Computed values

1. K₄SeS₂ in R3̄m, rhombohedral: r2SCAN volume 31.7 Å3/atom
2. AlTi in Pnma, orthorhombic: PBEsol e-ph coupling constant 0.361, conduction-electron mean free path at room temperature 5.736 nm
3. NiSc in Pm3̄m, cubic, at p = 12 GPa: LDA DOS within ~0.2 eV of E_F 0.584 states/eV per atom, Fermi velocity averaged over the Fermi surface 6.494 10⁵ m/s
4. TiNbCN in P3m1, trigonal: WC DOS within ~0.2 eV of E_F 0.448 states/eV per atom, Fermi velocity averaged over the Fermi surface 3.278 10⁵ m/s
5. NaH in Fm-3m, (110) surface, 6.8 Å film: HSE06 calculated band gap E_g 3.84 eV
6. La₄SiTe₃ in I4/mmm, tetragonal: r2SCAN+rVV10 volume 33.0 Å3/atom
7. HfO2 in P-3m1, no spin: PBE volume 17.5 Å3/atom; vs observed: HfO2 (P21/c): volume = 11.53 Å³/atom (diffraction)
8. dhcp Au: PET-OMAD-S (machine-learned potential) shear modulus (VRH average) 21.74 GPa, VRH Young's modulus 62.43 GPa, C11 198.4 GPa, C12 154.2 GPa, C13 139.5 GPa, C33 194.8 GPa; vs observed: Au (Fm-3m): shear modulus = 28 GPa (hard); Au (fcc, Fm-3m): Young's modulus = 78.5 GPa
9. FePI in Pmn2₁, orthorhombic, +2% strain along the [010] axis, no transverse cell relaxation: PBEsol mean NN distance 2.362 Å
10. RbPO₃ in R3m, rhombohedral: HSE06 net spin moment 0.00 μB per atom
11. Mg2Si in Fm-3m: GW (G0W0@LDA) calculated band gap E_g 0.64 eV; vs observed: band gap = 0.71 eV (polycrystal)
12. TiCu₂Rb₂S₄ in P4₂/mcm, tetragonal: Boltzmann equation in r2SCAN BTE-calculated mean phonon thermal conductivity κ_ph at room temperature using the r²SCAN functional 1.94 W/m·K
13. GaBAs₂ in R3m, rhombohedral, biaxially strained by +2.4% in the (0001) plane, cell otherwise fixed: PBE0@PBE calculated band gap E_g 1.46 eV
14. WKRbO₄ in P3m1, trigonal: r2SCAN volume 19.8 Å3/atom
15. Ir₂GdGeSi in I4mm, tetragonal: r2SCAN calculated density 12.47 g/cm³, formation energy ΔE_cp relative to the most competing phases -9 meV/atom, cohesion energy 6.36 eV per atom, electronic density of states at the Fermi level N(E_F) 0.28 per eV per atom
16. Cu2NiMnO6 in R3: r2SCAN+U volume 9.4 Å3/atom
17. B2 BeTi: r2SCAN E_f -0.16 eV per atom
18. FeOF in Pna2₁, orthorhombic: r2SCAN+rVV10 net spin moment 0.00 μB per atom
19. Ga₂Ir₃Fe₃ in R3̄m, rhombohedral, double counting: fixed, kelvin: 600: PBEsol+DMFT at 600 K with a fixed double counting relative DMFT spectral weight of the magnetic ions at the poorer gap edge (taken as 0 for no gap or a gap set by a wide band) 0.0 %, mean long-time local moment on iron in dynamical mean-field theory 2.4 μ_B
20. Na₄Br₃Cl in Pm3̄m, cubic, (001)-plane biaxial strain: -1%: r2SCAN calculated E_g^dir 5.290 eV
21. AlGaN₂ in P4/mmm, tetragonal, +1.5% strain along the [110] axis, no transverse cell relaxation: r2SCAN+rVV10 calculated E_g^dir 2.590 eV
22. PtOsMn₂ in I4/mmm, tetragonal: PBE volume 13.6 Å3/atom
23. λ-PrBO₃: r2SCAN E_f -3.28 eV per atom
24. TaAgO₃ in Cc, monoclinic: r2SCAN volume 14.5 Å3/atom; vs observed: TaAgO3 (R3c): volume = 12.10 Å³/atom (diffraction)
25. cubic Na3Sb in Fm-3m: r2SCAN calculated density 3.05 g/cm³, formation energy ΔE_cp relative to the most competing phases 23 meV/atom, cohesion energy 2.00 eV per atom; vs observed: Na3Sb (Na3As type, P63/mmc): density = 2.67 g/cm³
26. KLiTe in P4/nmm, +2% uniaxial strain along [001], other dimensions held: PBEsol calculated E_g^dir 2.387 eV
27. SnAg₇ in Fm3̄m, cubic: r2SCAN, quasi-harmonic to first order average linear CTE at room temperature (r2SCAN) 22.2 ×10⁻⁶ K⁻¹, thermodynamic Gruneisen parameter γ_th at room temperature from the r2SCAN meta-GGA 2.77, r2SCAN thermal pressure coefficient at room temperature 6.26 MPa/K
28. RhTeI in C2/m: r2SCAN+rVV10 E_f -0.42 eV per atom
29. VCr₄MnS₈ in P2/m, monoclinic: r2SCAN calculated density 3.94 g/cm³, formation energy ΔE_cp relative to the most competing phases 29 meV/atom, cohesion energy 4.35 eV per atom
30. Nb₄CN₃ in P4/mmm, tetragonal: r2SCAN (remark: without LO-TO splitting) top zone-centre optical mode 602 cm-1
31. FeCo₂LiO₆ in P1, triclinic: r2SCAN+U net spin moment 0.00 μB per atom
32. ThBiO in P4/nmm, tetragonal, spin-restricted: r2SCAN volume 22.6 Å3/atom